DFT results

orthorhombic NaB3CN2 (Cmcm) | r2SCAN | net magnetic moment μ: 0.00 Bohr magnetons per atom
orthorhombic Sr4La2Mn6O13 (Fmmm) | PBE+U | net magnetic moment μ: 0.40 Bohr magnetons per atom
orthorhombic GeBr2 (Pbcn) | optB86b-vdW | net magnetic moment μ: 0.00 Bohr magnetons per atom
rhombohedral NaTiSe2 (R-3m) | PBEsol | net magnetic moment μ: 0.12 Bohr magnetons per atom
cubic Laves phase LaIr2 | PBE | net magnetic moment μ: 0.00 Bohr magnetons per atom
tetragonal TaReSi3 (P4/nmm) | r2SCAN | net magnetic moment μ: 0.00 Bohr magnetons per atom
tetragonal Bi2NBr2F (P-4m2) | r2SCAN+rVV10 | net magnetic moment μ: 0.00 Bohr magnetons per atom
Zr4P3Te (P-6m2) | PBEsol | net magnetic moment μ: 0.00 Bohr magnetons per atom
orthorhombic LuTiNbO6 (Imm2) | HSE06 | net magnetic moment μ: 0.00 Bohr magnetons per atom
monoclinic BiTiBO5 (P2_1/c) | r2SCAN | net magnetic moment μ: 0.00 Bohr magnetons per atom
orthorhombic LiAlF4 (C222_1) | r2SCAN | net magnetic moment μ: 0.00 Bohr magnetons per atom
monoclinic Cs3NiGeO5 (Cm) | r2SCAN+U (remark: the magnetic order is undecided) | net magnetic moment μ: 0.10 Bohr magnetons per atom
O3-NaFeO2 | r2SCAN | net magnetic moment μ: 0.00 Bohr magnetons per atom [expt.: saturation moment per atom 1.25 μB (in a saturating field, pulsed-field magnetization to 25 T)]
cubic BaBi4Sb3 (Pm-3m) | r2SCAN (remark: the magnetic order is undecided) | net magnetic moment μ: 0.12 Bohr magnetons per atom
rhombohedral La2NiCoO6 (R-3) | HSE06 | net magnetic moment μ: 0.30 Bohr magnetons per atom
hexagonal KMn2RhO6 (P6_3/mcm) | r2SCAN | net magnetic moment μ: 0.00 Bohr magnetons per atom